First-principles data

1. BiTeCl (P63mc, hexagonal): rVV10 lattice constant a 4.336 Å, c-axis lattice parameter 12.417 Å [measured: a = 4.241 Å]
2. InCoF6 (R-3, rhombohedral): DFT-r2SCAN lattice constant a 5.064 Å, c-axis lattice parameter 13.94 Å, mass density 4.630 g/cm³, average nearest-neighbor distance 1.930 Å
3. Rh3Cu6InSn2 (C2/m, monoclinic): DFT-r2SCAN lattice constant a 9.496 Å, b 5.393 Å, c-axis lattice parameter 6.663 Å, mass density 10.15 g/cm³, average nearest-neighbor distance 2.689 Å, angle β between the conventional lattice vectors a and c 91.24 degrees
4. Pt2P3N (P21, monoclinic): DFT-r2SCAN lattice constant a 5.525 Å, b 5.536 Å, c-axis lattice parameter 5.570 Å, mass density 9.689 g/cm³, average nearest-neighbor distance 2.043 Å, angle β between the conventional lattice vectors a and c 90.44 degrees
5. PdIn4 (P4/nbm): DFT-PBEsol lattice constant a 6.281 Å, c-axis lattice parameter 5.796 Å, mass density 8.217 g/cm³, average nearest-neighbor distance 2.761 Å, closest atom–atom distance 2.761 Å
6. UOS (P4/nmm), As substituting for S, 1 in 8: DFT-PBEsol lattice constant a 3.744 Å, c-axis lattice parameter 6.650 Å, ⟨d⟩ from the doped site to its 13 NNs 3.042 Å, volumetric strain based on volume per atom 0.625 %
7. AlBP2 (R3m, rhombohedral): DFT-r2SCAN lattice constant a 3.525 Å, c-axis lattice parameter 17.83 Å, mass density 2.589 g/cm³, average nearest-neighbor distance 2.083 Å, shortest center-to-vertex distance in the B coordination polyhedron 1.972 Å, distance from B to its farthest first-shell neighbor 2.127 Å
8. Fe3Ge (Pm-3m), Ir substituting for Fe, 1 in 24: DFT-r2SCAN lattice constant a 3.679 Å, ⟨d⟩ from the doped site to its 12 NNs 2.634 Å, volumetric strain based on volume per atom 1.036 %
9. Pb7Bi4Se13 (C2/m, monoclinic): vdW-DF-cx lattice constant a 14.049 Å, b 4.217 Å, c-axis lattice parameter 23.506 Å, ∠(a, c) 96.80 degrees [measured: a = 13.991, b = 4.262, c = 23.432 Å (300 K, on the paper's own axes)]
10. ordered In0.5Al0.5Se0.75Te0.25 (Pm, monoclinic): rev-vdW-DF2 lattice constant a 6.871 Å, b 3.944 Å, c-axis lattice parameter 8.801 Å, mass density 4.673 g/cm³, average nearest-neighbor distance 2.532 Å, angle β between the conventional lattice vectors a and c 105.0 degrees
11. Pb2FeTaO6 (Pmm2, orthorhombic): DFT-r2SCAN (remark: not the ground state) lattice constant a 3.961 Å, b 8.043 Å, c-axis lattice parameter 4.131 Å, mass density 9.427 g/cm³, average nearest-neighbor distance 2.023 Å, shortest center-to-vertex distance in the Pb coordination polyhedron 2.392 Å
12. Cu4Hg2Sn2Te7I (Cm, monoclinic), far configuration: DFT-r2SCAN lattice constant a 26.48 Å, b 8.850 Å, c-axis lattice parameter 8.876 Å, minimum distance between the two iodine atoms 5.717 Å
13. ScRuGa (P-62m, hexagonal): DFT-r2SCAN lattice constant a 7.128 Å, c-axis lattice parameter 3.314 Å
14. α-cristobalite GeO2 (P41212), Be substituting for Ge, 1 in 8: DFT-r2SCAN lattice constant a 5.065 Å, c-axis lattice parameter 6.818 Å, ⟨d⟩ from the doped site to its 4 NNs 1.590 Å, volumetric strain based on volume per atom -1.184 %
15. Hf2Mn3Fe (R-3m, rhombohedral): DFT-PBEsol lattice constant a 4.836 Å, c-axis lattice parameter 12.12 Å, mass density 11.72 g/cm³, average nearest-neighbor distance 2.565 Å, shortest center-to-vertex distance in the Hf coordination polyhedron 2.840 Å, distance from Hf to its farthest first-shell neighbor 3.005 Å
16. SrBi2HfO6 (R3): DFT-HSE06 lattice constant a 6.005 Å, c-axis lattice parameter 15.21 Å, mass density 8.180 g/cm³, average nearest-neighbor distance 2.157 Å
17. cubic Laves phase NbCr2: RPBE lattice constant a 6.988 Å [measured: a = 6.99 Å]
18. ordered Zn0.5Cd0.5O (I-42d, tetragonal), pressurized to 12 GPa: DFT-r2SCAN lattice constant a 5.322 Å, c-axis lattice parameter 6.584 Å, mass density 7.473 g/cm³, average nearest-neighbor distance 1.997 Å, Zn-site bond length averaged over the 4 nearest neighbours 1.935 Å
19. ZnAl2SnN4 (Pm, monoclinic), Pm-ordered, unlike-pair fraction 46%: DFT-HSE06 lattice constant a 5.266 Å, b 3.236 Å, c-axis lattice parameter 5.583 Å, mass density 5.133 g/cm³, average nearest-neighbor distance 1.917 Å
20. ordered Mg0.5Cd0.5In2O4 (R3m, rhombohedral): DFT-r2SCAN lattice constant a 6.428 Å, c-axis lattice parameter 15.59 Å
21. Na2Li2TiS2O2 (C2/m), at 4 GPa: DFT-r2SCAN lattice constant a 11.46 Å, b 3.219 Å, c-axis lattice parameter 7.798 Å, mass density 2.903 g/cm³, average nearest-neighbor distance 2.082 Å, shortest center-to-vertex distance in the O coordination polyhedron 1.833 Å
22. SrSiV2O8 (P-3m1, trigonal): DFT-r2SCAN (remark: doubtful: the cell's symmetry or starting geometry may have kept it from a lower structure) lattice constant a 5.296 Å
23. FeCoPdNi (P2/m): DFT-PBEsol lattice constant a 4.346 Å, b 2.611 Å, c-axis lattice parameter 4.406 Å, mass density 9.767 g/cm³, average nearest-neighbor distance 2.535 Å, angle β between the conventional lattice vectors a and c 107.8 degrees
24. Mn5Si3-type Zr5Si3 (P63/mcm): HSEsol lattice constant a 7.925 Å, c-axis lattice parameter 5.507 Å [measured: a = 7.89, c = 5.55 Å]